First-principles data

crystal  space group  theory  E<sub>g</sub> (r2SCAN, no SOC) [eV]  experiment
CsCaYCl6  P312  r2SCAN meta-GGA  5.98  -
VLaO<sub>4</sub>  I4<sub>1</sub>/a, #88  r2SCAN meta-GGA  3.51  VLaO4 (monoclinic monazite, P21/c): band gap 3.5 eV (powder)
PbO<sub>2</sub>H<sub>2</sub>  Cm, #8  r2SCAN meta-GGA  2.68  -
triclinic C14H10BrNS  P-1  r2SCAN meta-GGA  3.50  -
Rb<sub>2</sub>PtI<sub>6</sub>O<sub>18</sub>  R-3, #148  r2SCAN meta-GGA  2.92  -
CsGaSe3  P21/c  r2SCAN meta-GGA  2.09  optical gap 2.17 eV (at an unstated temperature, by diffuse reflectance, on a powder)
Mo<sub>2</sub>WSe<sub>2</sub>S<sub>4</sub>  P3m1, #156  r2SCAN meta-GGA  0.70  -
La<sub>2</sub>SrSe<sub>4</sub>  I-42d, #122  r2SCAN meta-GGA  2.27  -
ZnBeS2  Cm  r2SCAN meta-GGA  3.49  -
LiBH<sub>3</sub>  C2/m, #12  r2SCAN meta-GGA  5.54  -
Bi<sub>2</sub>Te<sub>3</sub>  P-3m1, #164  r2SCAN meta-GGA  0.88  Bi2Te3 (R-3m): band gap 0.13 eV (298 K)
BaCdGa4O8  Imm2  r2SCAN meta-GGA  3.00  -
Cs<sub>2</sub>CeB<sub>2</sub>O<sub>6</sub>  R-3m, #166  r2SCAN meta-GGA  1.55  -
InMgAgF<sub>6</sub>  P4<sub>2</sub>nm, #102  r2SCAN meta-GGA  2.11  -
C<sub>9</sub>H<sub>13</sub>NO<sub>5</sub>  P-1, #2  r2SCAN meta-GGA  3.53  -
Mo<sub>4</sub>ThCs<sub>4</sub>O<sub>16</sub>  P2/c, #13  r2SCAN meta-GGA  4.11  -
NbAlO<sub>4</sub>  P2/c, #13  r2SCAN meta-GGA  3.70  -
AgMoO<sub>6</sub>As  P2<sub>1</sub>2<sub>1</sub>2<sub>1</sub>, #19  r2SCAN meta-GGA  2.16  -
LuBiSe3  R3m  r2SCAN meta-GGA  1.37  -
C<sub>14</sub>H<sub>9</sub>Cl<sub>2</sub>NO  P2<sub>1</sub>, #4  r2SCAN meta-GGA  3.80  -
Li<sub>5</sub>AtCl<sub>4</sub>  P3m1, #156  r2SCAN meta-GGA  2.82  -
Bi<sub>2</sub>Pb<sub>2</sub>Te<sub>4</sub>S  P-3m1, #164  r2SCAN meta-GGA  0.82  -
Cs<sub>3</sub>HI<sub>2</sub>  P-3m1, #164  r2SCAN meta-GGA  3.47  -
Ca<sub>2</sub>TeO<sub>5</sub>  C2/c, #15  r2SCAN meta-GGA  3.12  -